First-principles data

| Compound | Symmetry | System | Functional | Remark | Result | measured |
|---|---|---|---|---|---|---|
| β-(In₀.₁₂₅Ga₀.₈₇₅)₂O₃/β-Ga₂O₃, coherently strained to (2̄01)-oriented β-Ga₂O₃ | - | - | a dielectric-dependent hybrid with spin–orbit coupling | this method failed a lab check: barrier for holes | VBM of β-(In0.125Ga0.875)2O3 relative to β-Ga2O3 0.145 eV | - |
| CoSb3 | Im-3 | at 1.5 GPa | HSE06 | - | volume 22.4 A^3/atom | CoSb3 (Im-3) at ambient pressure: volume 23.05 Å³/atom (diffraction) |
| Ca₃ZnO | #221 | - | HSE06 | - | volume 22.7 A^3/atom | - |
| Cs₂OsBr₂F₄ | #69 | - | r2SCAN+rVV10 | - | ⟨q_Bader⟩(Cs) 0.90 e; ⟨q_Bader⟩(Os) 1.94 e; ⟨q_Bader⟩(Br) -0.47 e; ⟨q_Bader⟩(F) -0.70 e | - |
| Gd₃MoO₆ | #148 | - | PBEsol+SOC | doubtful | net magnetic moment μ 2.09 μB per atom | - |
| B2 MoW | Pm-3m | 1 + 1 superlattice | r²SCAN | - | B0 297 GPa | - |
| Ba₂SbI | #166 | - | HSEsol | - | calculated energy band gap 1.49 eV | - |
| ZnSnSbP | #9 | - | r2SCAN+rVV10 | - | ω_max 343 1/cm; frequency of the highest longitudinal optical (LO) mode at the Γ point 343 1/cm; DOS-weighted average phonon frequency ωav 172 1/cm; Debye temperature from the mean lattice vibrational frequency 331 K; largest frequency gap in the phonon band structure 99 1/cm; zero-point vibrational energy 32.1 meV per atom | - |
| CaNi₂F₆ | #162 | - | r2SCAN+U | - | per-axis rms displacement of Ca atoms from equilibrium at 298 K 0.087 angstrom; per-axis rms displacement of Ni atoms from equilibrium at 298 K 0.084 angstrom; per-axis rms displacement of F atoms from equilibrium at 298 K 0.108 angstrom | - |
| BaIrSnGe₂ | #107 | - | r²SCAN | - | formation energy per atom -0.55 eV per atom | - |
| Li2IrF6 | P42/mnm | - | r2SCAN shifted to the HSE06 gap | - | refractive index at 589 nm (E ⊥ c) 1.71; refractive index nc at 589 nm 1.91 | - |
| Y₂FeIr₄B₄ | #69 | - | r²SCAN | - | interband part of Im ε(ω) at a photon energy of 0.5 eV 20; interband part of Im ε(ω) at a photon energy of 0.75 eV 15; interband part of Im ε(ω) at a photon energy of 1 eV 27; interband part of Im ε(ω) at a photon energy of 1.25 eV 22; interband part of Im ε(ω) at a photon energy of 1.5 eV 26; interband part of Im ε(ω) at a photon energy of 2 eV 24 | - |
| Ba3Zn2Ga3 | C2/m | - | r²SCAN | - | R(450 nm) 39 %; R(550 nm) 51 %; R(633 nm) 59 %; R(650 nm) 60 % | - |
| SrCaAu3 | Cmcm | - | r²SCAN | - | ⟨V_Bader⟩(Sr) 19.1 Å³; ⟨V_Bader⟩(Ca) 14.5 Å³; ⟨V_Bader⟩(Au) 31.4 Å³ | - |
| C₃₆H₁₂F₄N₄ | #2 | - | r2SCAN+rVV10 | - | energy above the convex hull 357 meV per atom; E_coh 5.87 eV per atom; ρ 1.60 g/cc | - |
| SbO(PO₄) | #15 | free holes | r2SCAN with spin–orbit coupling | - | S (900 K, doping 1e+18 cm⁻³) 862 μV/K; S (900 K, doping 1e+19 cm⁻³) 663 μV/K; S (900 K, doping 1e+20 cm⁻³) 465 μV/K; S (900 K, doping 1e+21 cm⁻³) 268 μV/K | - |
| BiGeSbO₆ | #149 | - | HSE06 | - | volume 12.7 A^3/atom | - |
| In₈Bi₄SeS₃ | #21 | - | HISS | - | N(E) within ~0.4 eV of EF 0.249 states/eV per atom | - |
| CrAu₈ | #139 | - | MACE-MPA-0 (machine-learned potential) | - | min. optical phonon freq. at Γ (imag. as negative) 58.46 1/cm | - |
| CsCo₂PuBr₈ | #148 | - | r2SCAN+U+rVV10 shifted to the HSE06 gap | - | static refractive index n(0) 1.81; ε_inf 3.26; n(589 nm) 1.84; optical anisotropy Δn in the long-wavelength limit 0.030; birefringence at a wavelength of 589 nm 0.036; Abbe number Vd 32 | - |
| Y4Pd12Si | Im-3m | - | r²SCAN | - | EFG Vzz (Y) -0.59 ×10²¹ V/m²; Y-site field-gradient asymmetry parameter 0.00; EFG Vzz (Si) 0.00 ×10²¹ V/m² | - |
| Hf₃Ni₃As₄ | #220 | - | r2SCAN shifted to the HSE06 gap | - | α at 589 nm (direct transitions only) 50 per μm; photovoltaic efficiency limit of a 0.5 μm film from direct optical transitions 27.9 % | - |
| C₂₄H₃₂N₁₀NiO₁₀ | #2 | - | r2SCAN+rVV10 | - | nearest-neighbour O–H distance 0.98 angstrom; nearest-neighbour N–H distance 1.04 angstrom; nearest-neighbour C–H distance 1.07 angstrom; nearest-neighbour C–O distance 1.26 angstrom; nearest-neighbour C–N distance 1.33 angstrom; smallest carbon–carbon separation d_min 1.37 angstrom | - |
| C₆H₁₁AuCl₂S₃ | #19 | [001] axis strained uniaxially by +2% | HSE06+D3 | - | calculated direct band gap 4.719 eV; direction-averaged hole mass mh (harmonic mean) 4.881 mₑ | - |